Calculated properties

- Mg₃Rh₂PtIn₃ in P6̄2m: GGA-PBEsol lowest q = 0 optical phonon frequency ν_opt (minus sign if imaginary) 75.74 1/cm, ab-plane electron-phonon resistivity at 300 K 15.15 uOhm cm, e-ph resistivity at 300 K (I ∥ c) 28.25 uOhm cm, e-ph coupling constant 0.324, electronic MFP λe (T = 300 K) 9.411 nm
- MoN in P63/mmc, -2.4% biaxial strain in the (11-20) plane: r2SCAN+SOC volume per atom 10 Å³/atom [measured: unstrained MoN (P63mc): volume 10.01 Å³/atom (diffraction)]
- La₆CuAl in I4/mmm: r²SCAN reflectivity at 450 nm 62 %, reflectivity at 550 nm 62 %, reflectivity at 633 nm 64 %, reflectivity at 650 nm 64 %
- indium monosulfide (InS) in Immm: HSE computed Eg (direct) 2.34 eV, computed SOC-corrected band gap 2.23 eV [measured: InS (orthorhombic, Pnnm): smallest direct gap 2.58 eV (single crystal, 10 K, optical absorption); InS (β, orthorhombic, Pnnm): band gap 2.07 eV (indirect)]
- Sc3Zr3CuTe2 in P-62m: r²SCAN imaginary dielectric function ε2 (interband only) at 3 eV 13, imaginary dielectric function ε2 (interband only) at 5 eV 6.4
- HgCd₂Te₃ in Cmc2₁: r2SCAN+rVV10 average second-order on-site IFC of Hg atoms 62 N/m, average second-order on-site IFC of Cd atoms 76 N/m, average second-order on-site IFC of Te atoms 104 N/m
- Hf₂TiInN in P4/mmm, Hf_Ti (q = 0) defect, 30-atom cell: r²SCAN avg. 1NN radial relaxation around the defect (+ outward, − inward) 0.107 Å, largest displacement of a host atom 0.107 Å
- CuB₀.₁₂₅In₀.₈₇₅S₂ in I4̄2d, random solid solution: r²SCAN average In–S nearest-neighbor distance 2.48 Å, average B–S nearest-neighbor distance 1.99 Å
- Li4SrP2 in R-3m, interstitial Li, in the growth that favours it most: r2SCAN with HSE06 band edges energy of formation for net charge +1 with the electron chemical potential at the VBM -0.53 eV, energy of formation for net charge 0 with the electron chemical potential at the VBM 1.10 eV
- SrPdF₄ in I4/mcm, at 300 K: r²SCAN cubic anharmonic force as a percentage of the harmonic force at classical thermal displacements 21, four-phonon share of heat-carrying phonon scattering in per cent 9, Wigner coherence term as a percentage of total κL 5
- WMo3Se2S6 in P-6m2: r2SCAN and r2SCAN+rVV10 maximum polar-mode LO frequency ωLO 467 1/cm
- MnSbO₄ in Pbcn: r2SCAN+U average spin moment ms per Mn site including the moments it induces 4 μB
- A-site-ordered perovskite CCTO: r²SCAN net spin moment 0.0 μB/atom
- Tl₃Sr₂BiO₈ in R3m: r²SCAN ΔE_hull 89 meV atom⁻¹, crystal binding energy relative to isolated atoms 3.98 eV/atom, D_calc 7.79 g cm⁻³, formation energy per atom including spin-orbit coupling -1.441 eV/atom
- NbNi₅Cu₂ in I4/mmm: anisotropic Eliashberg theory in PBEsol superconducting critical temperature Tc (anisotropic Migdal–Eliashberg) 0.0 K
- Mg₂ZnGa in P4/mmm: r²SCAN imaginary dielectric function ε2 (interband only) at 3 eV 9.9, imaginary dielectric function ε2 (interband only) at 5 eV 1.9
- NaAg₂NiCl₆ in P1: r2SCAN+U ΔE_hull 40 meV atom⁻¹, D_calc 3.78 g cm⁻³
- SrCaPd₂Al₄Si₂ in C2, -1.2% biaxial strain in the (100) plane: HSE03+SOC computed Eg 0.0 eV
- LiC₂O₂ in C2/m, v_C defect, site 4i at 0.36 0 0.33, in the growth that favours it most: r2SCAN with HSE06 band edges (remark: further charges may be stable) energy of formation for net charge +1 with the electron chemical potential at the VBM 0.15 eV, energy of formation for net charge 0 with the electron chemical potential at the VBM 0.92 eV, energy of formation for net charge -1 with the electron chemical potential at the VBM 3.76 eV, energy of formation for net charge -2 with the electron chemical potential at the VBM 7.56 eV
- Rb₂CdCr₂O₈·2H₂O in P1̄: r²SCAN principal component of the electric field gradient at the cadmium site 0.96 ×10²¹ V/m², asymmetry parameter η of the Cd EFG tensor 0.45
- pyrochlore lutetium pyrogermanate in Fd3̄m: r²SCAN formation energy per atom -2.8 eV/atom
- CdAlSbSe in R3m, (01-18) surface: r2SCAN+rVV10 E_surf 0.6 J m⁻²
- VPd₆Sb in P4/mmm, Sb_V (q = 0) defect, 32-atom cell, from the pure elements: r²SCAN defect formation energy -0.2 eV
- Ti₆O in P3̄1m: r²SCAN D_calc 4.72 g cm⁻³, ΔE vs. competing phases 12 meV atom⁻¹, crystal binding energy relative to isolated atoms 5.30 eV/atom, DOS at the Fermi level 0.62 per eV per atom
- YNiCuSi2 in I-4m2: r²SCAN shortest Cu–Si bond length 2.33 Å, shortest Ni–Si bond length 2.33 Å, shortest Y–Si bond length 3.04 Å
- MnRh₅Pt₆ in Immm: r²SCAN formation energy per atom -0.2 eV/atom
- BaAlH₄I in C2/m: r²SCAN ΔE_hull 28 meV atom⁻¹, crystal binding energy relative to isolated atoms 2.98 eV/atom, D_calc 3.46 g cm⁻³, formation energy per atom including spin-orbit coupling -0.656 eV/atom
- La₃Pd₃Al₈ in C2/m: r²SCAN bulk modulus K 90 GPa
- Ag₅Ga₇ in C2/m: r²SCAN average QTAIM charge of Ag -0.15 e, average QTAIM charge of Ga 0.11 e
- Y₃Pd₂In₄ in P6̄: r²SCAN worst-axis ρ0λ 68.6 ×10⁻¹⁶ Ω m²
- C₁₄H₁₅N₅S₂ in P1̄: r2SCAN+rVV10 shortest H–N bond length 1.01 Å, shortest C–H bond length 1.08 Å, shortest C–N bond length 1.30 Å, nearest-neighbour spacing d(C–C) 1.39 Å, shortest C–S bond length 1.66 Å
- ZrTaFe2 in P4/mmm: r²SCAN shortest Ta–Fe bond length 2.63 Å, shortest Zr–Fe bond length 2.78 Å